DFT results

We ran r2SCAN+U on brannerite-type V2MnO6 and found that its isochoric heat capacity CV at T = 50 K is 21.6 J/(mol K), its isochoric heat capacity CV at T = 100 K is 67.5 J/(mol K), its isochoric heat capacity CV at T = 200 K is 130.5 J/(mol K), its isochoric heat capacity CV at T = 298 K is 164.7 J/(mol K), its isochoric heat capacity CV at T = 600 K is 204.3 J/(mol K) and its isochoric heat capacity CV at T = 1000 K is 216.9 J/(mol K). When Ag2MgGd in Fm-3m, #225 is calculated with DFT (r2SCAN), the energy above the ground-state hull is 3 meV atom⁻¹, the E_coh is 3.12 eV per atom, the DOS(EF) is 0.71 per eV per atom, the band-structure Sommerfeld coefficient γ_band is 6.64 mJ/(mol K²) and the theoretical density is 7.66 g/cm³. When WSnRaO6 in Pnma, #62 is calculated with PET-MAD, harmonic, at constant volume, on a structure that the potential relaxed and DFT didn't, the lattice specific heat Cv at 298 K (harmonic phonons, ML potential) is 174.6 J/(mol K). We ran DFT (r2SCAN) on AlTa4C3 MAX phase and found that its isochoric heat capacity CV at T = 50 K is 31.2 J/(mol K), its isochoric heat capacity CV at T = 100 K is 80.0 J/(mol K), its isochoric heat capacity CV at T = 200 K is 126.4 J/(mol K), its isochoric heat capacity CV at T = 298 K is 153.6 J/(mol K), its isochoric heat capacity CV at T = 600 K is 184.8 J/(mol K) and its isochoric heat capacity CV at T = 1000 K is 193.6 J/(mol K). Experiment gives AlTa4C3 (P63/mmc) a heat capacity of 185 J/(mol K) (β, ceramic, 298 K). We ran PBEsol+DMFT on the (010) facet of AlZn2Rh3 in Cmmm, #65 (6.3 Å film) and found that its Sommerfeld coefficient is 9.012 mJ/(mol K²). When Ru4Ni5 in I4/mmm (on the lattice of Fe4Ni5) is calculated with PBEsol+DMFT, the Sommerfeld coefficient is 38.727 mJ/(mol K²). We ran DFT (r2SCAN) on PdCu2Se4 in Imma, #74 and found that its energy above the ground-state hull is 49 meV atom⁻¹, its E_coh is 3.35 eV per atom, its DOS(EF) is 0.59 per eV per atom, its band-structure Sommerfeld coefficient γ_band is 9.80 mJ/(mol K²) and its theoretical density is 6.58 g/cm³. When InTaRh2 in Pmmm, #47 is calculated with DFT (r2SCAN), the energy above the ground-state hull is 15 meV atom⁻¹, the E_coh is 5.83 eV per atom, the DOS(EF) is 0.61 per eV per atom, the band-structure Sommerfeld coefficient γ_band is 5.80 mJ/(mol K²), the theoretical density is 12.87 g/cm³ and the energy of formation including the spin-orbit interaction is -0.525 eV per atom. We ran DFT (r2SCAN) on Al4NiCa2Ge2 in I4/mmm, #139 and found that its energy above the ground-state hull is 0.0 meV atom⁻¹, its E_coh is 4.03 eV per atom, its DOS(EF) is 0.30 per eV per atom, its band-structure Sommerfeld coefficient γ_band is 6.30 mJ/(mol K²) and its theoretical density is 3.82 g/cm³. When PdBaS2O in Cmcm, #63 is calculated with PBEsol+DMFT, the Sommerfeld coefficient is 7.440 mJ/(mol K²). We ran DFT (r2SCAN) on Ni3Sn-type LaAl3 in P63/mmc and found that its phonon contribution to the entropy (T = 50 K) is 8.0 J/(mol K), its phonon contribution to the entropy (T = 100 K) is 32.4 J/(mol K), its phonon contribution to the entropy (T = 200 K) is 80.4 J/(mol K), its phonon contribution to the entropy (T = 298 K) is 115.2 J/(mol K), its phonon contribution to the entropy (T = 600 K) is 182.0 J/(mol K) and its phonon contribution to the entropy (T = 1000 K) is 232.0 J/(mol K). When CrTiSi in P4/nmm, #129 is calculated with DFT (r2SCAN), the energy above the ground-state hull is 27 meV atom⁻¹, the E_coh is 4.80 eV per atom, the DOS(EF) is 0.56 per eV per atom, the band-structure Sommerfeld coefficient γ_band is 3.99 mJ/(mol K²) and the theoretical density is 4.91 g/cm³. When the (100) facet of CoSmGe in Pnma, #62 (10.9 Å film) is calculated with PBEsol+DMFT, the Sommerfeld coefficient is 4.170 mJ/(mol K²). We ran PBEsol+DMFT on Hf6RhPb2 in P-62m and found that its Sommerfeld coefficient is 16.209 mJ/(mol K²). We ran PET-OMAD-S (machine-learned potential) on SiGeC2 in P-4m2, #115 and found that its mean linear expansion coefficient α at 300 K is 2.987 10⁻⁶/K, its Gruneisen gamma at 300 K is 0.772, its Cp at 300 K is 60.80 J/(mol K) and its standard entropy at 298.15 K is 46.44 J/(mol K). When the (010) surface of Y2Cu2O5 in C2/m (5.8 Å film) is calculated with PBEsol+DMFT, the Sommerfeld coefficient is 42.498 mJ/(mol K²). We ran DFT (r2SCAN) on GaRh4Y5 in P4/mmm, #123 and found that its energy above the ground-state hull is 25 meV atom⁻¹, its E_coh is 5.35 eV per atom, its DOS(EF) is 0.44 per eV per atom, its band-structure Sommerfeld coefficient γ_band is 10.5 mJ/(mol K²) and its theoretical density is 7.49 g/cm³. We ran PBEsol+DMFT on Ni8Pt2Co in C2/m, #12 and found that its Sommerfeld coefficient is 213.1 mJ/(mol K²). We ran DFT (r2SCAN) on AuSc6Sb2 in P-62m, #189 and found that its energy above the ground-state hull is 35 meV atom⁻¹, its E_coh is 4.43 eV per atom, its DOS(EF) is 0.63 per eV per atom, its band-structure Sommerfeld coefficient γ_band is 13.41 mJ/(mol K²), its theoretical density is 5.70 g/cm³ and its energy of formation including the spin-orbit interaction is -0.817 eV per atom. When the (100) facet of Cu2La2O5 in C2/m, #12 (6.1 Å film) is calculated with PBEsol+DMFT (remark: doubtful: the run may have ended in a false, metastable or unconverged electronic or spin state), the Sommerfeld coefficient is 28.791 mJ/(mol K²). When Gd2Pd2O5 in P42/m is calculated with DFT (r2SCAN), the isochoric heat capacity CV at T = 50 K is 35.1 J/(mol K), the isochoric heat capacity CV at T = 100 K is 83.7 J/(mol K), the isochoric heat capacity CV at T = 200 K is 147.6 J/(mol K), the isochoric heat capacity CV at T = 298 K is 180.0 J/(mol K), the isochoric heat capacity CV at T = 600 K is 211.5 J/(mol K) and the isochoric heat capacity CV at T = 1000 K is 219.6 J/(mol K). When W2Zr2C3 in C2/m, #12 is calculated with DFT (r2SCAN), the energy above the ground-state hull is 37 meV atom⁻¹, the E_coh is 7.75 eV per atom, the DOS(EF) is 0.38 per eV per atom, the band-structure Sommerfeld coefficient γ_band is 6.37 mJ/(mol K²), the theoretical density is 10.59 g/cm³ and the energy of formation including the spin-orbit interaction is -0.576 eV per atom. When Al2CrNb3C2 in P3m1, #156 is calculated with PBEsol+DMFT, the Sommerfeld coefficient is 8.272 mJ/(mol K²). When KBi2VO6 in Cc is calculated with r2SCAN+rVV10, harmonic, the upper bound over lower bound of the lowest forbidden phonon frequency range (DFT-r2SCAN, 1 if there is none) is 1.04, the E_ZPE (r2SCAN) is 56.6 meV atom⁻¹ and the r²SCAN-calculated S_vib at 298 K is 269 J/(mol K). When Bi2ZnTi8 in C2/m, #12 is calculated with DFT (r2SCAN), the energy above the ground-state hull is 62 meV atom⁻¹, the E_coh is 4.08 eV per atom, the DOS(EF) is 0.52 per eV per atom, the band-structure Sommerfeld coefficient γ_band is 13.6 mJ/(mol K²), the theoretical density is 7.04 g/cm³ and the energy of formation including the spin-orbit interaction is -0.108 eV per atom. When Bi2MnTi4 in I4/mcm, #140 is calculated with r2SCAN+DMFT at 600 K with a fixed double counting, paramagnetic, the calculated paramagnetic-phase band gap from dynamical mean-field theory is 0.0 eV, the DMFT mass enhancement is 1.33 and the DMFT Sommerfeld coefficient per mole of formula units is 27.6 mJ/(mol K²). As measured, Bi2MnTi4 (I4/mcm) has a band gap of 0 eV (a metal, no gap) and a Sommerfeld coefficient of 56.98 mJ/(mol K²) (above the magnetic order at 1.9 K, from 10 to 18 K, from the heat capacity, on a single crystal). When LaHBr2 in P63/mmc, #194 is calculated with r2SCAN+rVV10, harmonic, at constant volume, the Cv (r2SCAN, harmonic, T = 298 K) is 78.8 J/(mol K). When LiMnOTe in Pmma is calculated with DFT (r2SCAN), the energy above the ground-state hull is 79 meV atom⁻¹, the E_coh is 3.88 eV per atom, the DOS(EF) is 0.21 per eV per atom, the band-structure Sommerfeld coefficient γ_band is 1.96 mJ/(mol K²), the theoretical density is 4.83 g/cm³ and the energy of formation including the spin-orbit interaction is -1.398 eV per atom. When Pt6InAs in P4/mmm is calculated with DFT (r2SCAN), the energy above the ground-state hull is 153 meV atom⁻¹, the E_coh is 5.12 eV per atom, the DOS(EF) is 0.61 per eV per atom, the band-structure Sommerfeld coefficient γ_band is 11.60 mJ/(mol K²), the theoretical density is 17.77 g/cm³ and the energy of formation including the spin-orbit interaction is -0.170 eV per atom. When Dy2Ru2O7 in Fd-3m is calculated with DFT (r2SCAN), the phonon contribution to the entropy (T = 50 K) is 15 J/(mol K), the phonon contribution to the entropy (T = 100 K) is 55 J/(mol K), the phonon contribution to the entropy (T = 200 K) is 142 J/(mol K), the phonon contribution to the entropy (T = 298 K) is 218 J/(mol K), the phonon contribution to the entropy (T = 600 K) is 384 J/(mol K) and the phonon contribution to the entropy (T = 1000 K) is 518 J/(mol K). We ran DFT (r2SCAN) on calciborite (CaB2O4) in Pccn, #56 and found that its phonon contribution to the entropy (T = 50 K) is 3.5 J/(mol K), its phonon contribution to the entropy (T = 100 K) is 16.8 J/(mol K), its phonon contribution to the entropy (T = 200 K) is 51.8 J/(mol K), its phonon contribution to the entropy (T = 298 K) is 85.4 J/(mol K), its phonon contribution to the entropy (T = 600 K) is 170.1 J/(mol K) and its phonon contribution to the entropy (T = 1000 K) is 248.5 J/(mol K). As measured, CaB2O4 (orthorhombic) has a standard entropy of 105 J/(mol K) (298 K). When Zn2Pd9V in P4/mmm, #123 is calculated with DFT (r2SCAN), the energy above the ground-state hull is 27 meV atom⁻¹, the E_coh is 4.04 eV per atom, the DOS(EF) is 0.84 per eV per atom, the band-structure Sommerfeld coefficient γ_band is 23.8 mJ/(mol K²) and the theoretical density is 10.87 g/cm³.